Formula & Space group & Case & Theory & Remark & Result & experiment \\
\hline
RbTlSb2S4 & C2 & - & SG4 & - & lowest q = 0 optical phonon frequency ν_opt (minus sign if imaginary) 24.24 1/cm & - \\
Ba6ZrSe5O3 & Fmm2 & - & HSE & - & calculated E_gap 2.81 eV & - \\
RbMnAlTe3 & Cmcm & - & r²SCAN+rVV10 & - & m_e* 0.37 m_0 & - \\
Fe13Ge3 & Pm-3m & Ir substituting for Fe (site 2 of 4), 1 in 26 & GGA-PBEsol & - & DOS within ~0.4 eV of E_F 0.976 states/eV per atom; spin polarization P close to the Fermi level -3.26 %; net spin magnetic moment per cell 48.16 μB; largest on-site spin moment 2.500 μB & - \\
Ta3Ru4Ga & P4/mmm & - & r²SCAN & - & volume-normalised absorption cross-section of a small spherical particle in water over 400–700 nm 7.2 μm²/μm³; volume-normalised absorption cross-section of a small spherical particle in water over 700–1350 nm 3.8 μm²/μm³ & - \\
a-Sb–Te–Se (38 at.% Sb, 34 at.% Te and 28 at.% Se) & - & - & r²SCAN+rVV10 & a learned potential made the glass & volumetric mass density 5.552 g/cm3; elastic modulus 19.356 GPa; mean coordination number (MCN) 2.630; average bond distance 2.778 Å; formation energy per atom (E_form) -0.083 eV per atom & - \\
Rb2SnI2Cl2 & I4/mmm & 119Sn Mössbauer spectrum & r²SCAN+rVV10 & - & Sn Mössbauer shift δ (w.r.t. CaSnO3 or SnO2) 4.15 mm/s; tin quadrupole splitting Δ 0.39 mm/s; V_zz at the Sn nucleus -4.76 ×10²¹ V/m²; Sn quadrupolar asymmetry parameter η_Q 0.00 & - \\
KNa4I5 & Immm & - & HSE & - & calculated lowest direct band-gap energy E_dir 4.578 eV & - \\
Y4Zn5Si6 & Cmc21 & - & r²SCAN & - & formation energy per atom -0.55 eV per atom & - \\
CoHfS3 & P21/m & - & HSE06+D3 & - & formation energy per atom -1.35 eV per atom & - \\
scheelite calcium tungstate & - & - & HSE & - & lowest q = 0 optical phonon frequency ν_opt (minus sign if imaginary) 84.82 1/cm & - \\
La3Mg3Pt2Cu & P-62m & - & r²SCAN & - & resistivity ρ_a at room temperature 64 μΩ-cm; resistivity parallel to c at room temperature 29 μΩ-cm & - \\
Cu3VSe4 & P-43m & V vacancy & r²SCAN with HSE06 band edges & further charges may be stable & relaxation energy for electron capture in charge state 0 0.03 eV; free-to-bound emission linewidth at room temperature (electron capture in charge state 0) 0.10 eV & - \\
Cu3AsS4 & Pmn21 & - & r²SCAN & - & formation energy per atom -0.28 eV per atom & formation enthalpy -172.2 kJ/mol (powder, 298 K, EMF) \\
CdMn7O12 & Im-3 & - & r²SCAN+U & - & V_zz at the Cd nucleus 0.00 ×10²¹ V/m²; V_zz at the O nucleus -7.22 ×10²¹ V/m²; O quadrupolar asymmetry parameter η_Q 0.61; absolute value of eQV_zz/h at the oxygen nucleus 4.47 MHz; O NQR frequency ν_NQR (highest line) 1.26 MHz & - \\
U5Re3C8 & P4/mbm & - & r²SCAN & - & Im ε_inter at ħω = 0.5 eV 60; Im ε_inter at ħω = 0.75 eV 42; Im ε_inter at ħω = 1 eV 34; Im ε_inter at ħω = 1.25 eV 28; Im ε_inter at ħω = 1.5 eV 25; Im ε_inter at ħω = 2 eV 19 & - \\
Ca2SnSbO6 & P21/m & - & r²SCAN & - & N(E_F) including spin-orbit coupling 0.09 per eV per atom & - \\
Zn2TaMoO6 & P21/m & - & r²SCAN+U & - & effective mass of holes at an angle of 7° to [101] 4.5 m_0; m_h* along b 6.1 m_0; effective mass of holes at an angle of 7° to [10−1] 10 m_0 & - \\
zinc-blende ZnTe & - & diffusion of interstitial H, +1 charge state & RPA+ on r²SCAN's orbitals & this method missed its lab check & migration energy E_m for 3D transport 0.53 eV & - \\
Mo3RuB3 & Cmcm & - & r²SCAN & - & formation energy per atom -0.40 eV per atom & - \\
ThCu2Sb2 & P-3m1 & - & GGA-PBEsol & - & incompressibility 86 GPa & - \\
Zn4Se3S & R3m & - & r²SCAN & - & specific heat capacity at room temperature 0.355 kJ/(kg K) & - \\
LaSiP3 & P21/c & - & r²SCAN with spin–orbit coupling & The undoped crystal's own electrons and holes change the coefficient by 10 μV/K or more up to 10¹⁸ per cm³ at 900 K, and the second set's often at heavier doping and lower temperature too. Those values hang on the gap, and on giving electrons and holes the same relaxation time. r2SCAN usually makes a gap too narrow. HSE06 gives these bands a gap of 1.27 eV & Seebeck coefficient S of the undoped material in its most conductive direction at 600 K 170 μV/K; intrinsic thermopower along the second most conductive direction at 600 K -390 μV/K; intrinsic thermopower along the second most conductive direction at 900 K -212 μV/K; undoped Seebeck coefficient along the third-best conducting direction at 600 K -733 μV/K; undoped Seebeck coefficient along the third-best conducting direction at 900 K -471 μV/K & - \\
HP1-silicon disulfide & - & -3.6% strain applied along the [001] axis & PBEsol0 & - & calculated E_gap 5.00 eV & - \\